First-principles data

| compound | space group | case | functional | remark | result | experimental value |
|---|---|---|---|---|---|---|
| NpBr3 | Cmcm, no. 63 | - | r2SCAN+rVV10 | - | number of 6d electrons per neptunium atom in filled states 1.8; number of 5f electrons per neptunium atom in filled states 4.2; occupied Np 5f band center relative to the valence band maximum -0.34 eV; number of 4p electrons per bromine atom in filled states 5.3; occupied Br 4p band center relative to the valence band maximum -3.11 eV | - |
| Ti2Ir2BiAs | Pm, no. 6 | Ti vacancy defect, 1b position, fractional coordinates 0.61, 0.5, 0.88 | r2SCAN with HSE06 band edges | further charges may be stable | unpaired electron count at charge +1 1; unpaired electron count at charge -3 1; unpaired electron count at charge -4 0.00 | - |
| CsTlAg2Br4 | I222, no. 23 | - | r2SCAN+rVV10 | - | energy above the hull (EAH) 66 meV/atom; atomisation energy per atom 2.84 eV atom⁻¹; D_calc 5.41 g/cm3; formation energy E_f calculated with spin–orbit coupling (SOC) -0.888 eV atom⁻¹ | - |
| CuVF6 | P-1, no. 2 | absolute temperature 300 K | DFT (r2SCAN) | - | 50% quantile of the κL-weighted phonon frequency distribution 66 cm⁻¹; 90% quantile of the κL-weighted phonon frequency distribution 325 cm⁻¹ | - |
| Ta2Pt3Te5 | Pnma, no. 62 | spin polarisation off | r2SCAN+rVV10 | - | D_calc 10.66 g/cm3; atomisation energy per atom 5.19 eV atom⁻¹; N(EF) 0.146 per eV per atom | - |
| SrRhIrP2 | P3_221, no. 154 | - | DFT (r2SCAN) | - | electron-phonon coupling strength calculated with r2SCAN at a hole concentration of 0.1 per atom 0.46; logarithmic average phonon frequency ω_log at 0.1 holes per atom in r2SCAN 19.1 meV; anisotropic Tc at a doping of 0.1 holes per atom (r2SCAN) 1.6 K; superconducting critical temperature Tc at a hole concentration of 0.1 per atom in r2SCAN 1.6 K | - |
| Tl3InF4 | Pmn2_1, no. 31 | - | r2SCAN+rVV10 | - | ΔHf -1.90 eV atom⁻¹ | - |
| CrGeOS | Cm, no. 8 | - | DFT (r2SCAN) | - | energy above the hull (EAH) 377 meV/atom; atomisation energy per atom 4.22 eV atom⁻¹; D_calc 4.07 g/cm3 | - |
| Nb2Ga5 | P4/mbm, no. 127 | - | DFT (r2SCAN) | - | stiffness coefficient c11 212 GPa; stiffness coefficient c12 52.7 GPa; stiffness coefficient c13 75.6 GPa; stiffness coefficient c33 270 GPa; stiffness coefficient c44 94.0 GPa; stiffness coefficient c66 73.9 GPa | - |
| Na4ZnU3N8 | R-3m, no. 166 | - | DFT (r2SCAN) | - | stiffness coefficient c11 217 GPa; stiffness coefficient c12 175 GPa; stiffness coefficient c13 29.3 GPa; stiffness coefficient c33 121 GPa; stiffness coefficient c44 29.3 GPa; stiffness coefficient c14 23.0 GPa | - |
| Ho5Si3B | P6_3/mcm, no. 193 | - | DFT (r2SCAN) | 4f levels left out | calculated electronic band gap 0.00 eV | - |
| Na2LiNpBr6 | R3, no. 146 | - | r2SCAN+rVV10 | - | ΔHf -1.80 eV atom⁻¹ | - |
| Ba4Hg | I4/m, no. 87 | - | r2SCAN+SOC | - | DOS within ~0.2 eV of EF 1.158 states/eV per atom | - |
| NbMo4Si | Amm2 | - | PET-OMat-S (machine-learned potential) | - | ΔHf -0.09 eV atom⁻¹ | - |
| MnB4 | Pnnm, no. 58 | - | DFT (r2SCAN) | metallic, and in good metals electrons carry most of the heat | Wiedemann–Franz estimate of the electron thermal conductivity in PBEsol at 300 K 20 W/(m·K); Pugh ratio (K/G) 1.06; longitudinal speed of sound 11.8 km s⁻¹; shear wave velocity 7.63 km s⁻¹; average sound velocity 8.37 km s⁻¹; Debye characteristic temperature 1291 K; theoretical minimum κL 4.0 W/(m·K) | MnB4 (monoclinic, P21/c): Debye temperature = 1095 K (calorimetric, thermal-relaxation calorimetry) |
| GeTa3C3Sn | Amm2, no. 38 | - | DFT-PBEsol | - | θD from the mean sound velocity 229.5 K | - |
| Cd2Zn2SeS3 | C2, no. 5 | - | DFT-PBEsol | - | lowest optical-branch frequency at the BZ center (negative for an imaginary mode) 58.86 cm⁻¹ | - |
| Ag12In3Bi | Im-3m | -1.2% uniaxial strain along [001] | DFT (r2SCAN) | - | strain-induced change in total energy 0.204 meV/atom; uniaxial stress (tension positive) -0.177 GPa | - |
| Li2CoW2O8 | P-1, no. 2 | - | r2SCAN+U | - | ΔHf -2.19 eV atom⁻¹ | - |
| CaIr12B6 | R-3m | - | DFT (r2SCAN) | - | absorption cross section per unit volume of a small sphere in water from 400 to 700 nm 11 μm²/μm³; absorption cross section per unit volume of a small sphere in water from 700 to 1350 nm 4.2 μm²/μm³ | - |
| CaAu5 | P6/mmm | - | DFT (r2SCAN) | - | atomic volume 20.6 Å³/atom | - |
| SnGe2Si3N8 | R-3m, no. 166 | - | DFT-PBEsol | - | atomic volume 9.6 Å³/atom | - |
| Hf2Ni2AlSb | I-42d, no. 122 | - | DFT (r2SCAN) | - | ΔE(VB1–VB2) 0.00 eV | - |
| Na2CsNbO4 | I-42m, no. 121 | (001) in-plane biaxial strain of -3% | DFT-PBEsol | - | atomic volume 17.3 Å³/atom | - |
| TaC | P-62m, no. 189 | (10-10) in-plane biaxial strain of -2% | DFT-PBEsol | - | atomic volume 11.8 Å³/atom | unstrained TaC (Fm-3m): volume = 11.04 Å³/atom (diffraction) |
| ZrTiSbP | P63mc | - | DFT (r2SCAN) | - | phosphorus electric field gradient (Vzz) 0.71 ×10²¹ V/m²; quadrupole asymmetry parameter for phosphorus 0.00 | - |
| RaAc2MnS5 | I4/mcm, no. 140 | - | r2SCAN+rVV10 | - | average Bader charge of Ra 1.56 e; average Bader charge of Mn 1.16 e; average Bader charge of Ac 2.05 e; average Bader charge of S -1.36 e | - |
| CuZnW2O8 | P1, no. 1 | - | DFT (r2SCAN) | - | stiffness coefficient c44 63.8 GPa; stiffness coefficient c55 37.8 GPa; stiffness coefficient c66 70.2 GPa; stiffness coefficient c14 -12.0 GPa; stiffness coefficient c15 -40.5 GPa; stiffness coefficient c16 -29.2 GPa | - |
| Cu2O | Pn-3m, no. 224 | Mg incorporated on the Cu sublattice next to Mg incorporated on the Cu sublattice | hybrid DFT (HSE06) | the host may rearrange around Mg_Cu–Mg_Cu(0) | metastable (1+/0) level relative to the valence band maximum 0.66 eV; metastable (1+/0) level's depth below the conduction band minimum 1.37 eV | - |
| trigonal BaSb2O6(11-20)/tetragonal InGaAs2(001) [zincblende (100)] heterojunction | - | - | r2SCAN+rVV10 with HSE06 band edges | - | ΔEv (BaSb2O6 relative to InGaAs2) -3.99 eV; ΔEc (BaSb2O6 relative to InGaAs2) 0.316 eV | - |
| Zn2AlO2N | Cmc2_1, no. 36 | Co incorporated on the Zn sublattice | r2SCAN with HSE06 band edges | further charges may be stable | zero-phonon transition energy for electron capture by the q = +1 defect 2.03 eV; lattice reorganization energy λ (e⁻ capture, initial q = +1) 0.71 eV; avg. phonon energy (e⁻ capture at q = +1) 74 meV; lower bound on the HR factor for electron capture at charge +1 9.7; configuration-coordinate crossing-point barrier for electron capture by the +1 charge state 0.61 eV; luminescence band maximum for radiative capture of an electron by the defect with charge +1 1.31 eV | - |
| NiPdP | P-62m | - | DFT (r2SCAN) | - | atomic volume 12.5 Å³/atom | - |